Boltzmann equation in r²SCAN+rVV10 gives RbTlCl4 (I41/a) (temperature: 300) an average frequency-normalised phonon broadening at 300 K from r2SCAN including dispersion interactions of 10.4 %.
r²SCAN+rVV10 gives Cs2Pt3S4 (Fmmm) (for T = 300 K) a lattice contribution to the thermal conductivity of 3.4 W/m-K, a lattice thermal conductivity κ_pure of isotopically pure material of 3.5 W/m-K, a lattice thermal conductivity including grain-boundary scattering (100 nm grains) of 2.7 W/m-K, a lattice thermal diffusivity (D_lat) of 2.4 mm²/s, a ρc_v of 1.46 MJ/(m³ K) and a specific-heat-weighted anharmonic phonon linewidth in percent of frequency of 1.1.
DFT (r2SCAN) gives ZrSnO4 (I41/a) a conduction-band effective mass of 0.53 m_e.
hybrid DFT (HSE06) gives KAgPaSe3 (Cmcm) a computed minimum vertical gap between the valence and conduction bands of 2.43 eV.
r²SCAN with HSE06 band edges predicts that a-HfO2 covered by crystalline Zr3ScC4, interfacial oxygen 7 nm⁻² (remark: a learned potential made the glass; doubtful) has an EF − Ev at the interface of 3.876 eV.
DFT (r2SCAN) predicts that Sr2RhAgN (P4/mmm) has a bare plasma frequency ωpl of 4.52 eV, a square root of the mean-square Fermi velocity of 6.62 ×10⁵ m/s, a bulk resistivity × electron mean free path of 17.0 ×10⁻¹⁶ Ω m², a lowest plasma frequency ωp of 2.84 eV, a Drude plasma energy (maximum over directions) of 6.71 eV and a ρλ product along the best axis of 8.41 ×10⁻¹⁶ Ω m².
r²SCAN+U+rVV10 gives Rb2CuBr2Cl2 (Cmce) a distance to the convex hull of 0.0 meV atom⁻¹ and a density of 3.74 g/cm³.
revTPSS gives Ba5In4Te4S7 (Imm2) a cell volume per atom of 31.8 Å³ per atom. Measurements on it find a volume of 31.43 Å³/atom (293 K, diffraction).
DFT (r2SCAN) predicts that the (11-1) surface of FeSiB (C2/m) (ending in Si over B) has an on-site magnetic moment μ of the outermost Fe atoms of 1.16 μB.
DFT (r2SCAN) gives TaPtSi (Pnma) (remark: metallic, and in good metals electrons carry most of the heat) a K/G of 2.91, a longitudinal elastic wave velocity (vl) of 4.85 km s⁻¹, a shear sound velocity of 2.36 km s⁻¹, a vm of 2.65 km s⁻¹, a Debye temperature of 319 K and a minimum phonon thermal conductivity of 0.87 W/m-K. Experimentally, TaPtSi (Pnma) has a Debye temperature of 318 K (polycrystal, calorimetric, low-temperature specific heat).
r²SCAN and r²SCAN+rVV10 gives Sr3Sc2Bi4 (C2/m) a low-frequency dielectric constant of 19.7.
DFT (r2SCAN) gives Ag3Te2 (Ibam) an ε1 at 633 nm of 6.4 and an imaginary permittivity ε″ at 633 nm of 2.5.
DFT-PBEsol predicts that Fe5Co2Pt (R3m) (under biaxial strain of +1.5% in the (0001) plane) has a net magnetic moment μ of 2.16 μ_B/atom.
vdW-DF-C09 gives Mg2Zn4SeTe5 (P3m1) a cell volume per atom of 29.5 Å³ per atom.
PET-OMat-S (machine-learned potential) predicts that HfTiMoPd (P4mm) has an enthalpy of formation of -0.43 eV per atom.
r²SCAN+rVV10 predicts that TiNiCu4Al2 (Pmmm) (under biaxial strain of -1% in the (010) plane) has a DOS within ~0.2 eV of EF of 0.566 states/eV per atom.